Computed values

LaNb6Sn6 (Immm) | r²SCAN | ρλ product along the least favorable axis: 40.2 ×10⁻¹⁶ Ω m²
AsEuFZn (P4/nmm) | r²SCAN | largest sphere-integrated spin magnetic moment: 6.72 μ_B
Pd12TaY3 (P4/mmm) | r²SCAN | formation energy per atom: -0.8 eV per atom
amorphous Hf–Si–N–O (18.2 at.% Hf, 18.2 at.% Si, 18.2 at.% N and 45.5 at.% O), Si-site Pt, Δμ_Pt = 0 (fcc Pt), Δμ_Si = 0 (elemental Si), EF − E_VBM = 0, site average | r²SCAN (remark: the same calculation in HSE06 failed its lab check in oxides; a learned potential made the glass) | ΔEf (charge state +1): 7.17 eV | ΔEf (charge state 0): 7.83 eV | ΔEf (charge state -1): 9.02 eV | ΔEf (charge state -2): 10.62 eV | ΔEf (charge state -3): 12.92 eV
O17Sc4Si5Sr (P2_1/m), at T = 600 K | r²SCAN | median free path of the heat carriers: 15 nm | v_median of heat-carrying phonons: 3.3 km/s | τ_median of heat-conducting phonons: 4.0 ps
CuGaSe4Sn (I-4) | HSE06 | formation energy per atom: -0.5 eV per atom
orthorhombic copper germanium selenide, biaxially strained by +1% in the (001) plane | r²SCAN | unit cell dimension a: 4.027 Å | length of lattice vector b: 11.84 Å | unit-cell parameter c: 5.469 Å | density: 5.561 g/cc | mean distance to the closest neighbouring atom: 2.393 Å | minimum distance from Ge to its nearest neighbors: 2.383 Å; vs lab value: Cu2GeSe3 (Imm2): a = 3.96, b = 11.86 Å (diffraction, on the paper's own axes); unstrained Cu2GeSe3 (Imm2): density = 5.65 g/cm³
Co2V2O7 (P21/c) | HSE06 | magnitude of the largest Co magnetic moment within atomic spheres: 2.60 μ_B
AgCa2ScTe4 (P2/m) | r²SCAN+rVV10 shifted to the HSE06 gap | calculated absorption onset relative to the band gap: 0.47 eV | photon energy at which the direct absorption coefficient reaches 10 μm⁻¹: 2.11 eV | α at 589 nm (direct transitions only): 9.7 per μm | photovoltaic efficiency limit of a 0.5 μm film from direct optical transitions: 13.6 %
AgAu6Sn (P-6m2) | r²SCAN | DOS(EF): 0.26 per eV per atom
trigonal Mg3Sb2 (0001) on rhombohedral TlBiTe2 (0001) | r²SCAN+rVV10 | W_sep: 0.664 J/m² | shortest nearest-neighbor distance across the interface: 2.81 Å | interface dipole potential: -0.497 eV
InAlPSb (Pmc21), Ge substituting for Sb, 1 in 8 | PBEsol (remark: doubtful) | substitution energy: 0.4 eV